Crystal	Space group	System	measured	Method	Remark	Result
W3Sn	Pm-3n	-	-	r2SCAN	-	volume per atom 17 Å³/atom
NaLaTc2O8	I-4	-	-	r2SCAN	-	energy above hull (E_hull) 46 meV per atom; cohesive energy 5.49 eV atom⁻¹; calculated density 4.87 g/cm3
TiIrPtAl (001)	I-4m2	terminated by a half-occupied layer of TiAl over IrPt	-	r2SCAN	-	mean in-plane tensile surface stress -0.6 N/m
Ca5P8	C2/m	-	-	r2SCAN	without LO-TO splitting	highest Γ-point phonon frequency 467 1/cm
MgGe2O5	P-1	interstitial Mg	-	HSE06	further charges may be stable	charge-state transition level (2+/0) referenced to the VBM 4.02 eV; charge-state transition level (2+/0) under the CBM 0.64 eV
Ca3WN3	P6_3/m	-	-	r2SCAN	-	DOS at EF 0.27 per eV per atom
Ti0.5Fe0.5Pt3	Pm-3m	disordered solid solution	-	r2SCAN	-	energy of mixing -19.6 meV per atom; alloy interaction parameter -0.314 eV per shared site; net spin magnetic moment per atom 0.00 μB per atom; calculated density 17.81 g/cm3; excess volume over the linear Vegard interpolation between end members -0.1 %
Ba2AuP	R3m	-	-	LC-ωPBE+SOC	-	elastic tensor component C33 39.89 GPa; elastic tensor component C44 11.86 GPa; isotropic Poisson ratio (VRH) 0.274; vL (polycrystal) 2.777 km s⁻¹; transverse sound velocity vt of the polycrystalline aggregate 1.550 km s⁻¹; θD^el 153.3 K
TiCoGe	P-62m	-	-	r2SCAN	-	N_3d(EF) of Ti in states/(eV·Ti atom) 0.55; N_3d(EF) of Co in states/(eV·Co atom) 0.28; N_4s(EF) of Ge in states/(eV·Ge atom) 0.008; N_4p(EF) of Ge in states/(eV·Ge atom) 0.086
Ti6PtIn	Fm-3m	u: 3.8, double counting: fixed, bands: r2scan, kelvin: 600	-	r2SCAN+DMFT at 600 K with U = 3.8 eV and a fixed double counting, paramagnetic	-	paramagnetic DMFT band gap 0.0 eV; mass enhancement m*/m from DFT+DMFT 1.26; DMFT electronic specific heat coefficient per formula unit 30.7 mJ/(mol K²); largest PM-state long-lived site magnetic moment along one axis calculated with DMFT 0.23 μB; max. local √⟨m_z²⟩ (DMFT) 1.626 μB
Tl12Si5O16	I-43m	-	-	r2SCAN	-	volume per atom 19 Å³/atom
amorphous 43.8Ta2O5–46.2TiO2–6.2Al2O3–3.8La2O3 (mol%)	-	-	-	r2SCAN with HSE06's shift	a learned potential made the glass	calculated Tauc gap 4.323 eV; index of refraction (n) for 633 nm light 2.150
NbP2Se6	P1	-	-	r2SCAN+rVV10 and HSE06	signs depend on the cell's orientation	piezoelectric stress coefficient e31 0.02 C/m2; piezoelectric stress coefficient e32 0.02 C/m2; piezoelectric stress coefficient e33 0.00 C/m2; piezoelectric stress coefficient e34 0.02 C/m2; piezoelectric stress coefficient e35 0.00 C/m2; piezoelectric stress coefficient e36 -0.06 C/m2
K(H3PO4)(H2PO4)	P2_1/c	-	-	r2SCAN	-	bulk modulus divided by modulus of rigidity 2.07; longitudinal sound velocity 3.77 km s⁻¹; shear-wave speed cs 2.04 km s⁻¹; mean sound velocity vm 2.28 km s⁻¹; characteristic Debye temperature Θ 302 K; κph,min 0.86 W/(m·K)
BaIn2Sn6	Immm	-	-	r2SCAN	-	⟨V_Bader⟩(Ba) 31.3 Å3; ⟨V_Bader⟩(In) 28.1 Å3; ⟨V_Bader⟩(Sn) 33.7 Å3
C40H32N2O4	P-1	-	-	r2SCAN+rVV10	-	⟨q_Bader⟩(C) 0.08 e; ⟨q_Bader⟩(H) 0.13 e; ⟨q_Bader⟩(O) -1.21 e; ⟨q_Bader⟩(N) -1.29 e
magnesium tantalate (MgTa2O6)	P4_2/mnm	Cd(Ta) defect, substitution level 1/8	undoped MgTa2O6 (P42/mnm): band gap 4.28 eV (absorption edge in optical transmission)	HSE06	doubtful: the moment doesn't fit the electron count, so bands are partly filled on this k-mesh	calculated largest gap near EF 3.665 eV; calculated E_LUMO − E_HOMO 0.000 eV; net spin magnetic moment per cell 2 μB; largest atomic spin magnetic moment 0.304 μB
La3AlC	Pm-3m	-	-	r2SCAN	-	occupied C 2p band center relative to the Fermi level -1.64 eV
monolayer PtSe2 on Cd(0001)	-	-	-	r2SCAN+rVV10	-	unrelaxed W_sep 0.567 J/m2; sheet-to-surface distance 3.022 Å; contact work function 3.892 eV; vacuum level with the sheet relative to that without it 0.744 eV
Fe2NiPd	Cmmm	-	-	PBEsol	without LO-TO splitting	highest Γ-point phonon frequency 301 1/cm
K3Pa2PuSe6	C2/m	-	-	r2SCAN+rVV10	-	energy above hull (E_hull) 19 meV per atom; cohesive energy 4.69 eV atom⁻¹; calculated density 6.14 g/cm3; heat of formation with spin-orbit effects included -1.647 eV atom⁻¹
Zn3BeTe4	Pmn2_1	-	-	r2SCAN+rVV10	-	calculated density 5.59 g/cm3; energy relative to the most stable decomposition products 10 meV per atom; cohesive energy 2.87 eV atom⁻¹
Ba4SrFeRu2O12	P4	-	-	r2SCAN+U	-	calculated energy band gap 0.2 eV
W2Co3PtNi2	Pmm2	-	-	r2SCAN	-	N(E) within ~0.2 eV of EF 0.729 states/eV per atom
LiZn(CO3)(OH)	Pmn2_1	V(O) defect, 2a (0, 0.53, 0.94)	-	DD-RSH-CAM	further charges may be stable	charge-state transition level (2+/0) referenced to the VBM 4.16 eV; charge-state transition level (2+/0) under the CBM 4.87 eV
Y2O2BrI	P4mm	sheared by +2.25% between the [110] and [001] axes	-	r2SCAN+D3(BJ)	-	minimum optical phonon frequency ω_min at the Γ point (imaginary modes negative) 63.21 1/cm
La2PdS5	Pnma	-	-	r2SCAN+rVV10	-	volume per atom 22 Å³/atom
Ir2S2BrCl	Pmm2	-	-	r2SCAN+rVV10	-	energy above hull (E_hull) 22 meV per atom; cohesive energy 4.55 eV atom⁻¹; calculated density 7.48 g/cm3; heat of formation with spin-orbit effects included -0.522 eV atom⁻¹
Ca3ZnAl3Si2	P-62m	-	-	r2SCAN	-	bulk modulus B0 64 GPa
WMoTe2Se2	P-3m1	-	-	r2SCAN+rVV10	-	electron eff. mass (ab plane) 0.31 m_0
CaAu6Al	P4/mmm	-	-	r2SCAN	-	magnitude of the Al quadrupole coupling constant 2.49 MHz; highest zero-field quadrupole resonance frequency of the Al nuclei 0.746 MHz
HfTi4Ta3N8	R-3m	-	-	r2SCAN	-	bulk resistivity times mean free path along the axis where the product is largest 6.72 ×10⁻¹⁶ Ω m²